First-principles data

When Ti₃WN₂ (Imma) is calculated with GGA-PBEsol, the V/N is 12.0 A^3/atom.

We ran r²SCAN on MgIr₂B₂ (Fddd) and found that its V/N is 13.7 A^3/atom.

When Ca₃Au₉Si₂ (Pnnm) is calculated with r²SCAN, the V/N is 19.9 A^3/atom.

We ran r²SCAN on HfNi2Ga5 (I4/mmm) and found that its V/N is 14.3 A^3/atom.

We ran r²SCAN on CaMg₂Zn (P4/nmm) and found that its V/N is 24.4 A^3/atom.

We ran r²SCAN on Ca₂OsBiO₆ (R3̄) (-3% (0001) biaxial strain) (remark: doubtful: two programs disagree under PBEsol) and found that its V/N is 13.5 A^3/atom.

When Nb₂W (I4/mmm) is calculated with r2SCAN+rVV10, the V/N is 17.1 A^3/atom.

When MgRh₃In₂ (P3̄m1) is calculated with r²SCAN, the V/N is 15.9 A^3/atom.

We ran r²SCAN on YPt₄In₆ (I4̄2m) and found that its V/N is 22.0 A^3/atom.

When SrHfPd₂ (P4/mmm) is calculated with SevenNet-l3i5 (machine-learned potential), the V/N is 21.9 A^3/atom.

When In3AlP4 (P-43m) is calculated with HSE, the V/N is 24.3 A^3/atom.

When Zr₃IrAu₂Al₃ (P6̄2m) is calculated with r²SCAN, the V/N is 18.1 A^3/atom.

We ran r²SCAN on AgMgF₃ (R3̄c) and found that its V/N is 11.9 A^3/atom.

When FeB₂ (P6/mmm) is calculated with PET-OMat-S (machine-learned potential), the V/N is 7.3 A^3/atom. When it is measured, the volume is 8.12 Å³/atom (diffraction).

When Zr₃Sn (P6₃/mmc) is calculated with LDA, the V/N is 21.1 A^3/atom. Experiment gives Zr3Sn (Pm-3n) a volume of 22.31 Å³/atom (diffraction).

When HfFe₅ (F4̄3m) (P = 5 GPa) is calculated with optB88-vdW, the V/N is 12.5 A^3/atom.

When Ta₅Ge₃ (I4/mcm) is calculated with r²SCAN, the V/N is 16.5 A^3/atom.

When MoIrSi (P6̄2m) is calculated with MACE-MPA-0 (machine-learned potential), the V/N is 14.0 A^3/atom.

We ran r2SCAN+rVV10 on C₂₆H₂₉HgNO₃ (P1) and found that its V/N is 8.9 A^3/atom.

When Ti6PtIn (Pm-3) (at 3 GPa) is calculated with HSE, the V/N is 16.4 A^3/atom.

When MgS (Cmc2₁) is calculated with LAK, the V/N is 22.7 A^3/atom. Experiment gives MgS (Fm-3m) a volume of 17.61 Å³/atom (diffraction).

We ran r²SCAN on Li₂CuNpSe₄ (P2/m) and found that its V/N is 21.1 A^3/atom.

We ran r²SCAN on Hf₇Ti₂CdSn₂ (P4/mmm) and found that its V/N is 20.6 A^3/atom.

When Cd₅S₄Se (R3m) is calculated with GGA-PBEsol, the V/N is 25.4 A^3/atom.

When Pb2Cd2SSe3 (P3m1) is calculated with HSE, the V/N is 32.8 A^3/atom.

When a random alloy of SrHf0.875Sn0.125O3 (I4/mcm) is calculated with r²SCAN (remark: The cell didn't keep the structure that is given, since the atoms of one kind of site moved 0.33 Å together, so its values are those of a distorted form), the V/N is 13.6 A^3/atom.

We ran r²SCAN on YLaIrZn (F4̄3m) and found that its V/N is 22.7 A^3/atom.

We ran PET-OMAD-S (machine-learned potential) on Zr₄CN (I4̄m2) and found that its V/N is 16.5 A^3/atom.

When Al₈Si (I4/mmm) is calculated with r²SCAN, the V/N is 15.6 A^3/atom.

When Li₃CoH₆ (C2/m) is calculated with r²SCAN, the V/N is 7.1 A^3/atom.

We ran r2SCAN+U on RbNpCl₆ (P3̄1c) and found that its V/N is 34.3 A^3/atom.

We ran r2SCAN+D3(BJ) on O (P4₂/mnm) (remark: doubtful: two programs disagree under rVV10) and found that its V/N is 18.0 A^3/atom.